Calculated properties

Compound	Space group	System	Theory	Remark	Result	expt.
triclinic Pb2SiO4	#2	p-type carriers	HSE06 + spin-orbit coupling	-	peak τ-scaled power factor σS²/τ at room temperature 7.5 ×10¹⁰ W/(m K² s); peak τ-scaled power factor σS²/τ at 600 K 13 ×10¹⁰ W/(m K² s); peak τ-scaled power factor σS²/τ at 900 K 15 ×10¹⁰ W/(m K² s)	-
I-42d SiO2(100) on P-4m2 AlInAs2(100) [zincblende (110)]	-	-	r²SCAN+rVV10 with HSE06 band edges	-	valence band lineup (SiO2 measured from AlInAs2) -4.35 eV; conduction band lineup (SiO2 measured from AlInAs2) 2.08 eV	-
orthorhombic Mg4SeSTe2	#40	-	r2SCAN	-	harmonic mean of the directional hole effective masses 0.532 m_0; ΔE relative to the I-4 configuration 21.30 meV atom⁻¹	-
ZrRuIrAl	F-43m	-	r2SCAN	-	electron effective mass 0.27 m_0	-
NaAuPb2	Cmcm	-	r2SCAN	-	density 9.73 g/cm3; decomposition energy (negative if stable) -22 meV atom⁻¹; E_coh 2.79 eV per atom; total density of states (TDOS) at E_F 0.35 per eV per atom	-
low-pressure Mg3BN3	-	-	r2SCAN	-	elastic constant C11 166 GPa; elastic constant C12 87.9 GPa; elastic constant C13 57.9 GPa; elastic constant C33 239 GPa; elastic constant C44 30.2 GPa	-
orthorhombic CoGa2Al	#63	-	r2SCAN	-	mean net atomic charge of Co from Bader analysis -1.35 e; mean net atomic charge of Ga from Bader analysis -0.07 e; mean net atomic charge of Al from Bader analysis 1.49 e	-
rhombohedral Ca2PdIn	#160	-	r²SCAN+rVV10	-	n(Pd 4d) per atom summed over filled states 9.5; DOS-weighted average of E − E_F over occupied Pd 4d states -2.79 eV; n(In 5s) per atom summed over filled states 1.5; DOS-weighted average of E − E_F over occupied In 5s states -5.56 eV; n(In 5p) per atom summed over filled states 3.2; DOS-weighted average of E − E_F over occupied In 5p states -1.64 eV	-
tetragonal Ra2NbVO6	#139	-	r²SCAN+U	-	energy above the convex hull 18 meV atom⁻¹; density 8.30 g/cm3; formation energy E_f calculated with spin–orbit coupling (SOC) -3.040 eV per atom	-
monoclinic Pt5Ag7	#6	-	r2SCAN	-	(ρλ)_max (worst transport axis) 19.4 ×10⁻¹⁶ Ω m²	-
trigonal Sr3Mn2TiO9	#164	-	r²SCAN+U shifted to the HSE06 gap	-	optical absorption edge at 1 μm⁻¹ (direct transitions only) 3.17 eV; calculated onset energy in excess of the band gap E_g 0.41 eV; optical absorption edge at 10 μm⁻¹ (direct transitions only) 3.30 eV; absorption coefficient at 589 nm from direct transitions 0.00 per μm; limiting efficiency of a 0.5-micrometre-thick solar cell based on the direct absorption spectrum 2.9 %	-
rhombohedral CsAcTe2	#166	-	HSE06	-	volume 46.4 Å^3/atom	-
tetragonal NaAgIn2Te4	#121	(100) facet, 16.0 Å thin film	PBEsol+D3(BJ)	-	CBM depth below vacuum 4.36 eV	-
LaAg3F6	P21/c	-	r2SCAN	-	effective hole mass along a direction tilted 3° from the c axis 3.4 m_0; hole effective mass along b 5.0 m_0; m* of holes at 3° from the normal to (100) 22 m_0	-
tetragonal PdAgZnAl	#131	-	r2SCAN	doubtful	DOS within ~0.4 eV of E_F 0.235 states/eV per atom; ΔE relative to the F-43m configuration 1.788 meV atom⁻¹	-
triclinic Cs2LiNbS4	#2	-	r²SCAN+rVV10	-	volume 30.4 Å^3/atom	volume 30.37 Å³/atom (diffraction)
Pb2MgGeSe2S2	C2	-	HSE06	-	formation energy from the elements -0.64 eV per atom	-
Ta2NbIn	P4/mmm	-	PBEsol	-	DOS within ~0.2 eV of E_F 0.560 states/eV per atom; Hill-averaged shear modulus G_H 74.66 GPa; Young's modulus (Voigt–Reuss–Hill average) 194.3 GPa; elastic tensor component C11 249.2 GPa; elastic tensor component C12 141.9 GPa; elastic tensor component C13 122.6 GPa	-
orthorhombic Sm3GaO6	#36	-	r2SCAN	-	largest component of the Pockels tensor 1.98 pm/V; max. electro-optic FOM (n³r) 16.1 pm/V; maximum electro-optic figure of merit n³r/ε (ε along the field) 1.19 pm/V	-
tetragonal Zn2SiTe4	#121	p-type carriers	HSE06 + spin-orbit coupling	-	peak τ-scaled power factor σS²/τ at room temperature 8.4 ×10¹⁰ W/(m K² s); peak τ-scaled power factor σS²/τ at 600 K 25 ×10¹⁰ W/(m K² s); peak τ-scaled power factor σS²/τ at 900 K 42 ×10¹⁰ W/(m K² s)	-
NiAs-type BaO	-	(11-20)-plane biaxial strain: -2.4%, cell clamped out of plane	HSE06	-	⟨d_NN⟩ 2.672 angstrom; shortest Ba nearest-neighbour distance 2.672 angstrom; first-shell Ba bond distance (max.) 2.700 angstrom	-
amorphous MgAl2O4	-	interstitial H, mean over sites	HSE06	this method failed its lab check; a learned potential made the glass	effective Hubbard correlation energy U of the defect in the 0 charge state -3.08 eV	-
monoclinic Ba2AlSn2	#12	neutral vacant Al site (VAl), aluminum chemical potential at its upper limit	r2SCAN	ends as Sn on Al's site beside a vacancy of Sn	energy of formation with atoms fixed at their unrelaxed positions 1.00 eV	-
PtCuAu2	R3m	-	r2SCAN	-	interband ε_2 at 3 eV 8.6; interband ε_2 at 5 eV 5.1	-